WRh2Ir in Cmcm; DFT-r2SCAN; electric field gradient Vzz at W: -6.71 ×10²¹ V/m²; asymmetry parameter of the electric field gradient at W: 0.37; electric field gradient Vzz at Rh: -1.86 ×10²¹ V/m²; asymmetry parameter of the electric field gradient at Rh: 0.94
Fe5Rh2Pt in I4/mmm; r2SCAN with spin–orbit coupling; magneto-crystalline anisotropy energy density K_MCA: -1.17 MJ/m³; spin magnetisation: 2.02 T
Ca3Au2Bi2 in Immm; r2SCAN+rVV10; unscreened plasma frequency along a: 2.66 eV; plasma frequency for light polarized along b: 1.48 eV; unscreened plasma frequency along c: 2.28 eV; largest plasma energy ħω_p along any direction: 2.66 eV
Ba2H3Br in P-3m1, +4.5% shear strain between [11-20] and [1-100]; DFT-HSE06; computed bandgap: 3.09 eV
ordered Na0.5Li0.5BeAs in #164; MACE-MPA-0 (machine-learned potential); V/N: 17.2 A^3/atom
C20H20N2NiO10 in #2; r2SCAN+rVV10; electric field gradient Vzz at N: -5.10 ×10²¹ V/m²; asymmetry parameter of the electric field gradient at N: 0.41; N NQCC (absolute value): 2.52 MHz; highest nuclear quadrupole resonance frequency of nitrogen: 2.15 MHz; electric field gradient Vzz at Ni: -3.32 ×10²¹ V/m²; asymmetry parameter of the electric field gradient at Ni: 0.17
yttrium scandium phosphide Y3ScP4 in #13; DFT-r2SCAN; electron occupation of the 4d subshell per yttrium atom: 2.0; electron occupation of the 3d subshell per scandium atom: 1.7; electron occupation of the 3p subshell per phosphorus atom: 4.0; occupied P 3p band center relative to the Fermi level: -2.28 eV
hafnium zirconium nitride Hf2ZrN2 in #166; DFT-r2SCAN; ρ (I ∥ a) at 300 K: 44 uOhm cm; ρc(300 K): 22 uOhm cm
P-4m2 AlGaAs2(112) [zincblende (110)] deposited on P-4m2 InGaAs2(112) [zincblende (110)], coincidence cell 2; r2SCAN+rVV10; ideal work of separation: 1.65 J/m²; closest atomic contact across the interface: 2.45 angstrom; dipole at the interface: 0.12 eV
FeNaKSi4O10 in #2; r2SCAN+U; Na NQCC (absolute value): 3.89 MHz; highest nuclear quadrupole resonance frequency of sodium: 2.20 MHz; electric field gradient Vzz at Fe: 13.2 ×10²¹ V/m²; asymmetry parameter of the electric field gradient at Fe: 0.72
C6H6Br2Cl2CuN4 in C2/c; DFT-HSE06; highest Cu on-site moment magnitude within atom-centered spheres: 0.64 μ_B
SrCoP2O8 in #12; r2SCAN+U; elastic tensor component C46: -11.1 GPa
Ba2PdPtTe2 in Pc; DFT-PBEsol; enthalpy of formation: -1.16 eV atom⁻¹
intermetallic Au3CuIn, film, in (100) orientation,, about 8 Å thick (on the ordered crystal's own axes), with Sn for the outermost In; DFT-HSE06; work function Φ: 4.55 eV
La3Ru2Ga3 in C2/m; DFT-r2SCAN; elastic tensor component C46: -0.1 GPa
titanium diselenide/1L bismuth selenide contact; r2SCAN+rVV10 with HSE06 band edges (remark: this method failed a lab check: a barrier's change between two contacts, against spectra); p-type Schottky barrier height: 0.922 eV
Ca2HfZrO6 in P21/c, holes; HSE06 with spin–orbit coupling; S at carrier concentration 1e+18 cm⁻³ and T = 300 K: 596 μV/K; S at carrier concentration 1e+19 cm⁻³ and T = 300 K: 400 μV/K; S at carrier concentration 1e+20 cm⁻³ and T = 300 K: 220 μV/K; S at carrier concentration 1e+21 cm⁻³ and T = 300 K: 97 μV/K
SrLu2O4 in Pnma; DFT-HSE06; computed bandgap: 5.30 eV
ilmenite-type VCuO3 in #148, Si on the vanadium site (Si_V), in the growth that favours it most; r2SCAN with HSE06 band edges; defect formation energy with EF halfway between the VBM and CBM: 1.49 eV
intermetallic La6Pd2In in #71; DFT-r2SCAN; minimum La–Pd interatomic distance: 2.86 angstrom; minimum Pd–In interatomic distance: 3.23 angstrom; minimum La–In interatomic distance: 3.31 angstrom
SiSn in P3m1; DFT-r2SCAN; optical absorption threshold at 10 per micron: 1.910 eV; reflectance at 589 nm: 45.31 %; RI at 589 nm: 4.948; k (589 nm): 0.902; RI at 193 nm: 0.790; k (193 nm): 2.346
potassium palladium fluoride K2PdF5 in #123; r2SCAN+rVV10; bulk modulus B0: 29 GPa
intermetallic LaPt2Zn4 in #136; DFT-r2SCAN; 5d-projected local density of states at the Fermi level per eV per lanthanum atom: 0.92; 4f-projected local density of states at the Fermi level per eV per lanthanum atom: 0.088; 5d-projected local density of states at the Fermi level per eV per platinum atom: 0.16; 3d-projected local density of states at the Fermi level per eV per zinc atom: 0.008
intermetallic FeCo3 in #221; r2SCAN with spin–orbit coupling; Fe orbital moment for magnetization along the a axis: 0.046 μ_B; Co orbital moment for magnetization along the a axis: 0.071 μ_B
Co2Te3 in R-3; DFT-PBEsol; enthalpy of formation: -0.21 eV atom⁻¹
silver thioaluminate in #5; DFT (LDA) (remark: doubtful: it relaxed to a cell whose proportions differ from the given one's by over 8%); V/N: 20.2 A^3/atom [lab value: AgAlS2 (P3m1): volume = 18.14 Å³/atom (diffraction)]
rock-salt calcium monoselenide, on the r2SCAN+rVV10 structure; PBE0; computed bandgap: 3.64 eV [lab value: band gap = 3.85 eV]
zirconium cobalt selenide Zr7Co2Se2 in #44; DFT-r2SCAN; electric field gradient Vzz at Co: 5.81 ×10²¹ V/m²; asymmetry parameter of the electric field gradient at Co: 0.45; Co NQCC (absolute value): 59.0 MHz; highest nuclear quadrupole resonance frequency of cobalt: 12.4 MHz
gallium aluminum phosphide GaAl2P3 in #156; PET-OMat-S (machine-learned potential); V/N: 20.9 A^3/atom
intermetallic La2MgNi3Sn4 in #115; DFT-r2SCAN (remark: metallic, and in good metals electrons carry most of the heat); ratio of bulk to shear moduli (K/G): 2.17; P-wave velocity VP: 4.37 km/s; sound velocity vT (shear mode): 2.33 km/s; average sound velocity: 2.61 km/s; Debye temperature (ΘD): 279 K; minimum lattice contribution to the thermal conductivity: 0.65 W m⁻¹ K⁻¹
Ca2LaYS4 in P2/m; DFT-r2SCAN; minimum Ca–S interatomic distance: 2.79 angstrom; minimum Y–S interatomic distance: 2.82 angstrom; minimum La–S interatomic distance: 2.90 angstrom
stannite ZnAg2GeS4; PET-OMat-S (machine-learned potential); shear modulus (VRH average): 21.76 GPa; Young's modulus E in the Hill approximation: 58.14 GPa; elastic tensor component C11: 72.22 GPa; elastic tensor component C12: 48.84 GPa; elastic tensor component C13: 51.04 GPa; elastic tensor component C33: 90.60 GPa